Simulation summary

With DSH, we obtain for Ra₄As₃PH₄ (space group R3m) a computed band gap of 2.0 eV.
With HSE06+D3(BJ), we obtain for C₄H₁₁NO₂Te (space group Pmn2₁) (external pressure of 6 GPa) a computed band gap of 3.8 eV.
With DFT-HSE06, we obtain for Hg₂Zn₂STe₃ (space group Pm) a computed band gap of 0.4 eV.
Calculations on Mg₅P₈ (space group C2/m) with DFT-HSE06 yield a computed band gap of 1.2 eV.
Calculations on CsKWBr₆ (space group F4̄3m) with HISS yield a computed band gap of 0.0 eV.
Calculations on Ba₄TiRu₃O₁₂ (space group R3̄m) (external pressure of 5 GPa) with DFT-r2SCAN yield a computed band gap of 0.0 eV.
Calculations on BiHg₃SeS₃Br (space group P6₃mc) with DD-r2SCANH with spin-orbit coupling yield a computed band gap of 2.2 eV.
With r2SCAN+rVV10, we obtain for SrUP₂S₈ (space group P4₂/mbc) a computed band gap of 0.8 eV.
Calculations on BaIr₂BAs (space group I4mm) with DFT-HSE06 yield a computed band gap of 0.0 eV.
Calculations on the SrRuIrGa₂(100) surface (space group I4̄m2) (12.7 Å thick film) with DFT-r2SCAN yield a computed band gap of 0.0 eV.
With vdW-DF, we obtain for HfZrCN (space group P6̄m2) (2/2 SL) a computed band gap of 0.0 eV.
With DFT-r2SCAN, we obtain for Na₄Pu₃VS₈ (space group R3̄m) a computed band gap of 0.0 eV.
Calculations on CsRb4Zn3F12 (space group Im-3m) with DFT-HSE06 yield a computed band gap of 0.0 eV.
With GW (G0W0@HSE06), we obtain for ZrPtS₄ (space group P2/m) (ε_[001] = -0.5%, uniaxial) a computed band gap of 1.8 eV.
With DFT-HSE06, we obtain for KSbCl₆ (space group C2/c) a computed band gap of 3.3 eV.
With DFT-r2SCAN, we obtain for CuNbTe₂ (space group P2₁/m) a computed band gap of 0.0 eV.
Calculations on beta-zirconium nitride chloride with DFT-HSE06 yield a computed band gap of 2.7 eV. As measured, it has a band gap of 2.5 eV.
Calculations on SrPtCuZn (space group R3m) (ε_[11̄00] = +0.8%, uniaxial) with DFT-HSE06 yield a computed band gap of 0.0 eV.
With DFT-r2SCAN, we obtain for CaGeP₂ (space group I4̄2d) a computed band gap of 1.1 eV.
With BLYP, we obtain for hexagonal perovskite Ba₅Nb₄O₁₅ a computed band gap of 2.7 eV. In experiments on it, the band gap is 3.8 eV.
Calculations on C₁₈H₂₀CuN₆O₈ (space group P1̄) with DFT-HSE06 yield a computed band gap of 3.8 eV.
Calculations on B4 magnesium sulphide (initial structure: wurtzite) with GLLB-SC yield a computed band gap of 6.3 eV.
Calculations on TlPd₂S₃ (space group P3̄m1) with DFT-HSE06 yield a computed band gap of 1.1 eV.
Calculations on PuGeF₇ (space group P2₁) with DFT-HSE06 yield a computed band gap of 3.7 eV.
With HSE12, we obtain for YZrAs (space group I4/mmm) a computed band gap of 0.0 eV.
With DFT-HSE06, we obtain for Ca₂ZrSi₄O₁₂ (space group P2₁/m) a computed band gap of 6.7 eV.
With DFT-HSE06, we obtain for Mn₃(SeO₃)₄ (space group P1̄) a computed band gap of 1.9 eV.
Calculations on PdPtTe₃ (space group R3̄m) with r2SCAN+rVV10 yield a computed band gap of 0.0 eV.
Calculations on Er₃AlC₃ (space group Pmma) with r2SCAN+rVV10 (remark: 4f levels left out) yield a computed band gap of 0.0 eV.
With DFT-HSE06, we obtain for K₃La₂AcTe₆ (space group C2/m) a computed band gap of 2.3 eV.
With DFT-r2SCAN, we obtain for ZrGa₂ (space group Cmmm) a computed band gap of 0.0 eV.
Calculations on K₂Mn₃I₈ (space group C2/m) with r2SCAN+U+rVV10 yield a computed band gap of 3.3 eV.